Computed values

* EuBN (space group Cmcm): r2SCAN, harmonic vibrational entropy at 298 K by r2SCAN 63.0 J/(mol K), lowest phonon among the waves that double the cell (negative if imaginary) by r2SCAN 39 cm⁻¹, highest phonon at Γ without the LO shift by r2SCAN 1126 cm⁻¹, mean phonon frequency by r2SCAN 379 cm⁻¹, zero-point energy by r2SCAN 70.5 meV per atom, most imaginary phonon (negative, or 0 if there is none) by r2SCAN 0 cm⁻¹
* LaIrGe (space group I4$_1$md), element: Ge: a learned potential, harmonic, on a structure that the potential relaxed and DFT didn't ratio of the lowest phonon gap's upper edge to its lower (1 if there is no gap) by a learned potential 1.46, zero-point energy by a learned potential 22.9 meV per atom, vibrational entropy at 298 K by a learned potential 126.0 J/(mol K), mean frequency of Ge's vibrations by a learned potential 180 cm⁻¹, root-mean-square displacement of Ge along one axis at 298 K by a learned potential 0.093 Å
* CsI (space group Fm$\bar{3}$m): DFT-LDA mean linear thermal expansion coefficient at 300 K 29.25 10⁻⁶/K, mean Grüneisen parameter at 300 K 1.484, heat capacity at constant pressure at 300 K 51.50 J/(mol K), entropy at 298.15 K 121.04 J/(mol K) [lab value: CsI (B2, Pm-3m): standard entropy 123.1 J/(mol K) (298.15 K); CsI (CsCl structure, Pm-3m): Grüneisen parameter 2.01 (high-temperature limit); CsI (CsCl type, Pm-3m): heat capacity 52.8 J/(mol K); CsI (Pm-3m): linear thermal expansion coefficient 48.6 10⁻⁶/K (traces of 0.01% Na, 0.05% Rb)]
* ThTi$_2$H$_6$ (space group R3), temperature: 300: PET-OMat, anharmonic (SCPH), at 300 K (on a structure that the potential relaxed and DFT didn't) volume at 300 K by SCPH in a learned potential 9.32 Å³ per atom, vibrational entropy at 300 K by SCPH in a learned potential 113.4 J/(mol K)
* HoZn2 (space group Imma): PBEsol, quasi-harmonic to first order, at constant pressure heat capacity at constant pressure at 300 K by PBEsol 75.3 J/(mol K)
* LuMg$_2$Ga$_2$ (space group I4/mmm), element: Lu: PBEsol, harmonic ratio of the lowest phonon gap's upper edge to its lower (1 if there is no gap) by PBEsol 1.12, zero-point energy by PBEsol 30.2 meV per atom, vibrational entropy at 298 K by PBEsol 180.5 J/(mol K), mean frequency of Lu's vibrations by PBEsol 68 cm⁻¹, mean force constant of Lu by PBEsol 50 N/m, root-mean-square displacement of Lu along one axis at 0 K by PBEsol 0.0389 Å
* MgS (space group F$\bar{4}$3m): PET-OMAD-S (machine-learned potential) mean linear thermal expansion coefficient at 300 K 5.173 10⁻⁶/K, mean Grüneisen parameter at 300 K 0.535, heat capacity at constant pressure at 300 K 44.10 J/(mol K), entropy at 298.15 K 52.50 J/(mol K) [lab value: MgS (Fm-3m): heat capacity 45.6 J/(mol K) (298.15 K, evaluated compilation); MgS (cubic, Fm-3m): linear thermal expansion coefficient 14.6 10⁻⁶/K, standard entropy 50.3 J/(mol K) (298 K)]
* AlB2-type NbB$_2$, at 4 GPa: PET-OMAD-S (machine-learned potential) entropy at 298.15 K 39.81 J/(mol K) [lab value: NbB2 (P6/mmm) at ambient pressure: standard entropy 37.7 J/(mol K) (298 K)]
* Ba$_2$LaTi$_2$O$_7$ (space group I4/mmm): PBEsol+DMFT at 600 K magnetic ions' share of the states at the poorer edge of the gap by DMFT, taken as 0 if there is no gap or a wide band sets it 0.0 %, electronic heat capacity coefficient by DMFT 17 mJ/(mol K²)
* perovskite CdVO$_3$ (space group Pnma): a learned potential, harmonic, at constant volume, on a structure that the potential relaxed and DFT didn't harmonic heat capacity at 298 K by a learned potential 98.0 J/(mol K)
* Sn (space group P6$_3$/mmc): PET-OMAD-S (machine-learned potential) lowest optical phonon at the zone centre (negative if imaginary) 25.68 cm⁻¹, mean linear thermal expansion coefficient at 300 K 5.294 10⁻⁶/K, mean Grüneisen parameter at 300 K 0.568, heat capacity at constant pressure at 300 K 24.24 J/(mol K), entropy at 298.15 K 44.95 J/(mol K) [lab value: Sn (I41/amd): linear thermal expansion coefficient 23 10⁻⁶/K (solder), Grüneisen parameter 2.11 (293 K); Sn (silver (metallic), I41/amd): standard entropy 51 J/(mol K) (298 K); Sn (white, tetragonal, I41/amd): heat capacity 27.3 J/(mol K)]
* Cu3AlGa2O6 (space group C2/m): PET-OMAD-S (machine-learned potential) mean linear thermal expansion coefficient at 300 K 6.499 10⁻⁶/K, mean Grüneisen parameter at 300 K 1.038, heat capacity at constant pressure at 300 K 229.3 J/(mol K), entropy at 298.15 K 240.5 J/(mol K)
* Rb$_2$K$_2$MgP$_2$ (space group R$\bar{3}$m), element: K: r2SCAN+rVV10, harmonic ratio of the lowest phonon gap's upper edge to its lower (1 if there is no gap) by r2SCAN 1.55, zero-point energy by r2SCAN 23.7 meV per atom, vibrational entropy at 298 K by r2SCAN 301.7 J/(mol K), mean frequency of K's vibrations by r2SCAN 94 cm⁻¹, mean force constant of K by r2SCAN 24 N/m, root-mean-square displacement of K along one axis at 0 K by r2SCAN 0.0754 Å
* layered LiNbO$_2$: PET-OMAD-S (machine-learned potential) entropy at 298.15 K 60.44 J/(mol K)
* Sr$_2$Sb$_2$O$_2$S$_3$ (space group C2): a learned potential, harmonic, on a structure that the potential relaxed and DFT didn't ratio of the lowest phonon gap's upper edge to its lower (1 if there is no gap) by a learned potential 1.02, zero-point energy by a learned potential 39.7 meV per atom, vibrational entropy at 298 K by a learned potential 282.6 J/(mol K)
* 3R-CuAlO$_2$: DFT (PBEsol) entropy at 298.15 K 65.20 J/(mol K) [lab value: standard entropy 67 J/(mol K) (298 K)]